HSE06 run on w-AlN, magnesium substitutional on aluminum adjacent to a carbon substitutional on nitrogen finished: μ_spin(q = -1) = 1 μB, μ_spin(q = -2) = 0 μB
r2SCANh run on LiIn7V7O28(ClO4) in P1, No. 1 finished: average volume per atom = 13.3 Å³/atom
r²SCAN run on CsTe2O6 in R-3m, No. 166, at 600 K finished: third-order anharmonic force in classically sampled thermal configurations as a percent of the harmonic force = 22, 100 × τ_4ph⁻¹/τ_total⁻¹ for heat-carrying modes = 20, wave-like tunneling share of κL in percent = 36
r2SCAN+U run on Ga2AlCrO6 in R3, No. 146 finished: E_hull = 20 meV per atom, ρ = 5.56 g cm⁻³
r2SCAN shifted to the HSE06 gap run on AcBiOS2 in P4/nmm, No. 129 finished: calculated onset energy in excess of the band gap Eg = 0.00 eV, direct absorption edge (α = 10 μm⁻¹) = 1.81 eV, direct absorption coefficient at 589 nm = 32 per μm, theoretical maximum power conversion efficiency of a 0.5 μm thick solar cell from direct absorption = 33.3 %
HSE06 run on Na2BeSiSe4 in I-4, No. 82 finished: calculated energy gap = 3.69 eV
HSE06 run on BaCa5Te6 in C2/m, Te vacancy, site 8j at 0.24 0.33 0.74 (remark: further charges may be stable) finished: charge-state transition level (+2/+1) referenced to the VBM = 1.34 eV, charge-state transition level (+2/+1) under the CBM = 0.92 eV, charge-state transition level (+1/0) referenced to the VBM = 2.04 eV, charge-state transition level (+1/0) under the CBM = 0.22 eV
r²SCAN run on NiCu5Ge2 in Pbam, No. 55 finished: real relative permittivity (n² − k²) at 633 nm = -12, ε″(633 nm) = 12
r²SCAN run on Mn2VAl in Fm-3m, No. 225 finished: wavelength of the reflectance dip = 580 nm, reflectivity at the bottom of the spectral dip = 43 %
r²SCAN run on Ti2CuBi3 in P-4m2 finished: shear modulus G = 44.1 GPa, modulus of elasticity = 113 GPa, ν = 0.28, ρ = 10 g cm⁻³, B = 84.8 GPa, universal anisotropy factor AU = 0.46
PBEsol run on PdIn in P6/mmm, No. 191 finished: lowest optical-branch frequency at the BZ center (negative for an imaginary mode) = 63.59 cm^-1, basal-plane resistivity due to electron-phonon scattering at 300 K = 28.31 micro-ohm cm, c-axis electron-phonon resistivity at 300 K = 4.115 micro-ohm cm, λep = 0.273, electronic MFP λe (T = 300 K) = 15.26 nm
r2SCAN+rVV10 run on Ba4As2IBr in P2/m, No. 10 finished: iodine 5p occupation number per atom = 5.7, normalized first moment of the occupied I 5p projected density of states about the VBM = -3.73 eV, bromine 4p occupation number per atom = 5.8, normalized first moment of the occupied Br 4p projected density of states about the VBM = -4.03 eV
r²SCAN run on Sr2Rh12P7 in P-3, No. 147 finished: density of states at the Fermi level = 0.62 per eV per atom
HSE06 run on La2OSeF2 in R-3m, No. 166, (10-14) surface, terminated by F over La, from the bulk band edges finished: VBM depth below vacuum = 5.59 eV
r²SCAN run on VNi4Ga in C2/m, No. 12 finished: elastic constant C46 = -12.4 GPa
r2SCAN+rVV10 shifted to the HSE06 gap run on C30H38N6O2 in P-1, No. 2 finished: index of refraction at 589 nm approximately perpendicular to the bc-plane = 0.28, n (λ = 589 nm, E at 47° to b) = 1.51, 589 nm refractive index for polarization 21° off the c-axis = 1.94
r²SCAN run on Li2Nb3O3 in P2/m, No. 10 finished: formation enthalpy = -1.88 eV atom⁻¹
N12 run on hexagonal PdTe, +0.5% biaxial strain in the (0001) plane finished: calculated energy gap = 0.00 eV; vs expt.: unstrained PdTe (P63/mmc): band gap 0 eV (a metal, no gap)
r²SCAN run on AgO in C2/m finished: formation energy with respect to competing phases = 23 meV per atom, density of states at the Fermi level = 0.20 per eV per atom
r²SCAN run on AgAu4Zn2Si in R-3m, No. 166 finished: silver 4d occupation number per atom = 9.9, occupied Ag 4d band center relative to the Fermi level = -5.26 eV, gold 5d occupation number per atom = 9.7, occupied Au 5d band center relative to the Fermi level = -5.16 eV, zinc 3d occupation number per atom = 10, occupied Zn 3d band center relative to the Fermi level = -7.93 eV
r²SCAN run on Y2Pt4AlSi3 in P-4m2 finished: compression modulus = 161 GPa
r2SCAN+rVV10 run on La4SnSb2 in I-42d, No. 122 finished: compression modulus = 57 GPa
r²SCAN run on Mg6Ga12Sn in R-3 finished: hyperbolic bandwidth = 0.00 eV, ⟨ε2^inter⟩ (800–2500 nm) = 92
r2SCAN+rVV10 with HSE06 band edges run on MgBr2 on PtSeS (remark: this method failed a lab check: barrier for holes) finished: barrier height for holes going from PtSeS to MgBr2 = 1.33 eV
r²SCAN run on Sr5Si4 in C2/m, No. 12 finished: average atomic basin volume of strontium from Bader analysis = 22.3 Å^3, average atomic basin volume of silicon from Bader analysis = 38.5 Å^3
r²SCAN run on Tl2URu3O12 in P1 finished: formation enthalpy = -1.49 eV atom⁻¹
r2SCAN+U run on Bi4Fe2O9 in P-421c, No. 114 finished: formation enthalpy = -1.36 eV atom⁻¹
PBEsol run on Bi3O4Br in P4/mmm, No. 123 finished: average volume per atom = 17.8 Å³/atom; vs expt.: Bi3O4Br (Pnna): volume 19.23 Å³/atom (diffraction)
r²SCAN run on Na2S5 in Pba2 finished: shortest S–S bond length = 2.06 angstrom, distance between the nearest sodium and sulfur atoms = 2.87 angstrom
r2SCAN+rVV10 run on Ti2SbTe2 in P63/mmc, No. 194 finished: ρ = 6.22 g cm⁻³, formation energy with respect to competing phases = 27 meV per atom, atomisation energy per atom = 4.25 eV atom⁻¹, density of states at the Fermi level = 0.61 per eV per atom
r²SCAN run on FrScSe2 in P63/mmc, No. 194, (11-20) surface, 6.0 Å film finished: conduction band minimum below the vacuum level = 2.42 eV
r²SCAN run on Mn3RuN in Pmmm finished: average volume per atom = 11.8 Å³/atom